| Element | Electron affinity (eV) |
|---|---|
| Ti | 0.076 |
| Au | 2.31 |
| Si | 1.39 |
| Pt | 2.13 |
| Zr | 0.43 |
| Nb | 0.92 |
| Br | 3.36 |
| Se | 2.02 |
| La | 0.56 |
| Be | unbound |